DFT results

crystal; space group; system; method; theoretical Eg^dir [eV]; experimental value
hexagonal SiO2; No. 180; -; r2SCAN+D3(BJ); 6.504; SiO2 (P42/mnm): optical gap = 8.75 eV (single crystal, 290 K, optical absorption threshold)
monoclinic potassium tantalum niobium oxide (K3TaNb2O9); No. 8; under biaxial strain of +1% in the (100) plane; HSE06@PBE; 4.391; -
monoclinic Zn2SiGeN4; No. 7; under biaxial strain of +1% in the (001) plane; HSE06@PBE; 4.126; -
cubic GaAs; -; under biaxial strain of +1.5% in the (001) plane; GW (G0W0@PBE); 0.737; unstrained GaAs (F-43m): band gap = 1.42 eV (298 K, direct)
rock-salt CaSe; -; +2.4% biaxial strain parallel to (001), zero out-of-plane strain; GW (G0W0@PBE); 4.517; unstrained CaSe (Fm-3m): smallest direct gap = 4.9 eV (at an unstated temperature)
rhombohedral scandium gallium nitride (ScGaN2); No. 166; -; LDA; 2.822; -
orthorhombic scandium gallium nitride (Sc2GaN3); No. 71; -; PBE; 1.735; -
trigonal indium aluminum nitride (InAlN2); No. 156; -3% uniaxial deformation along [0001]; HSE06; 1.928; Al0.5In0.5N (alloy, wurtzite, P63mc): optical gap = 2.56 eV (film, sputtered on sapphire, degenerate n-type 10^20-10^21 cm-3, Burstein-Moss shifted)
B1 KF; -; -; PBE; 5.943; band gap = 10.7 eV (rocksalt)
antifluorite Na2Se; Fm-3m; +1.5% uniaxial strain along [001]; GW (G0W0@PBE); 3.600; -
fluorite-type SrCl2; -; -3% uniaxial deformation along [111]; GW (G0W0@PBE); 8.035; unstrained SrCl2 (Fm-3m): band gap = 7.5 eV (Cl K and L2)
half-Heusler SnAuSc; No. 216; -; HSEsol; 1.804; -